* B3AlN4 [Amm2]: PET-OMat-S (machine-learned potential) (remark: without LO-TO splitting) highest phonon wavenumber at q = 0 (without LO–TO splitting) 1048 cm^-1
* Hf2SnGeO8 [Cmmm]: DFT-r2SCAN (remark: without LO-TO splitting) highest phonon wavenumber at q = 0 (without LO–TO splitting) 806 cm^-1
* GeSi3 [P2/m], -1.5% (010) biaxial strain: DFT (LDA) (remark: without LO-TO splitting) highest phonon wavenumber at q = 0 (without LO–TO splitting) 513 cm^-1; vs experiment: Si0.75Ge0.25 (diamond-type random alloy, Fd-3m): highest zone-centre phonon 502 cm⁻¹ (film, 300 K, Raman scattering)
* ZnCl2, 2D sheet, under an in-plane biaxial strain of +1.5%: DFT-PBEsol (remark: without LO-TO splitting) highest phonon wavenumber at q = 0 (without LO–TO splitting) 270 cm^-1
* TiTaWPt [F-43m]: DFT-HSE06 (remark: without LO-TO splitting) highest phonon wavenumber at q = 0 (without LO–TO splitting) 239 cm^-1
* Th2B2C3 [Pnnm]: DFT-r2SCAN (remark: without LO-TO splitting) highest phonon wavenumber at q = 0 (without LO–TO splitting) 1376 cm^-1
* SrAuCuGe2 [I-4m2]: PET-OMat-S (machine-learned potential) (remark: without LO-TO splitting) highest phonon wavenumber at q = 0 (without LO–TO splitting) 199 cm^-1
* Ir6SiGe [I-42m], uniaxial [001] strain of +2.25%, laterally clamped: DFT-r2SCAN (remark: without LO-TO splitting) highest phonon wavenumber at q = 0 (without LO–TO splitting) 383 cm^-1
* CaO4 [P2/m]: r²SCAN+D3(BJ) (remark: without LO-TO splitting) highest phonon wavenumber at q = 0 (without LO–TO splitting) 1443 cm^-1
* Al4NPAs2 [P-4m2]: DFT-PBEsol (remark: without LO-TO splitting) highest phonon wavenumber at q = 0 (without LO–TO splitting) 501 cm^-1
* CuPt-ordered In2AsP: r²SCAN+rVV10 (remark: without LO-TO splitting) highest phonon wavenumber at q = 0 (without LO–TO splitting) 309 cm^-1
* USn [Pm-3m]: MACE-MPA-0 (machine-learned potential) (remark: without LO-TO splitting) highest phonon wavenumber at q = 0 (without LO–TO splitting) 126 cm^-1
* InAl5NAs5 [P3m1]: GFN1-xTB (tight binding) (remark: without LO-TO splitting) highest phonon wavenumber at q = 0 (without LO–TO splitting) 477 cm^-1
* InGa3P3Sb [P3m1]: DFT-r2SCAN (remark: without LO-TO splitting) highest phonon wavenumber at q = 0 (without LO–TO splitting) 365 cm^-1
* B2 FeSi, +2% (111) biaxial strain: DFT-PBEsol (remark: without LO-TO splitting) highest phonon wavenumber at q = 0 (without LO–TO splitting) 366 cm^-1; vs experiment: unstrained FeSi (cubic B20, P213): highest zone-centre phonon 454 cm⁻¹ (single crystal, 4 K, far-infrared reflectivity)
* CaBiCuSe3 [P2_1/m]: r²SCAN+rVV10 (remark: without LO-TO splitting) highest phonon wavenumber at q = 0 (without LO–TO splitting) 184 cm^-1
* Sr6SnGeNF [F-43m]: DFT-r2SCAN (remark: without LO-TO splitting) highest phonon wavenumber at q = 0 (without LO–TO splitting) 396 cm^-1
* Ta3Ni [Pm-3n]: EAM (force field) (remark: without LO-TO splitting) highest phonon wavenumber at q = 0 (without LO–TO splitting) 242 cm^-1
* Ag2AlAsS4 [P1]: DFT-r2SCAN (remark: without LO-TO splitting) highest phonon wavenumber at q = 0 (without LO–TO splitting) 503 cm^-1
* As4Se5 [P2_1/m], at p = 3 GPa: HSE06+D3(BJ) (remark: without LO-TO splitting) highest phonon wavenumber at q = 0 (without LO–TO splitting) 278 cm^-1
* InGaBr4 [P2/c]: r²SCAN+rVV10 (remark: without LO-TO splitting) highest phonon wavenumber at q = 0 (without LO–TO splitting) 281 cm^-1
* In6As5Sb [Pmm2]: GFN1-xTB (tight binding) (remark: without LO-TO splitting) highest phonon wavenumber at q = 0 (without LO–TO splitting) 232 cm^-1
* MgNb2Ti [P4/mmm]: MACE-MPA-0 (machine-learned potential) (remark: without LO-TO splitting) highest phonon wavenumber at q = 0 (without LO–TO splitting) 254 cm^-1
* Cu2ZnTiS2Se2 [Fmm2]: PET-OMat-S+D3(BJ) (machine-learned potential) (remark: without LO-TO splitting) highest phonon wavenumber at q = 0 (without LO–TO splitting) 405 cm^-1
* Sr5Ta5O17 [Pnnm]: DFT-r2SCAN (remark: has imaginary modes; without LO-TO splitting) highest phonon wavenumber at q = 0 (without LO–TO splitting) 852 cm^-1
* Cd3Sn3S2Se4 [P-3m1]: DFT-r2SCAN (remark: without LO-TO splitting) highest phonon wavenumber at q = 0 (without LO–TO splitting) 236 cm^-1
* RhNiZn2 [P4/mmm]: DFT-PBEsol (remark: without LO-TO splitting) highest phonon wavenumber at q = 0 (without LO–TO splitting) 280 cm^-1
* La2BiN [P4/nmm]: r²SCAN+rVV10 (remark: has imaginary modes; without LO-TO splitting) highest phonon wavenumber at q = 0 (without LO–TO splitting) 479 cm^-1
* Bi2Sb2STe5 [R3m]: rVV10 (remark: without LO-TO splitting) highest phonon wavenumber at q = 0 (without LO–TO splitting) 190 cm^-1
* GaCr5Se8 [F-43m]: DFT-r2SCAN (remark: without LO-TO splitting) highest phonon wavenumber at q = 0 (without LO–TO splitting) 277 cm^-1
* C2H6Zn [P21/c], at 8 GPa: r²SCAN+D3(BJ) (remark: without LO-TO splitting) highest phonon wavenumber at q = 0 (without LO–TO splitting) 3197 cm^-1
* Cs2BaPtO4 [I-4m2]: DFT-HSE06 (remark: without LO-TO splitting) highest phonon wavenumber at q = 0 (without LO–TO splitting) 719 cm^-1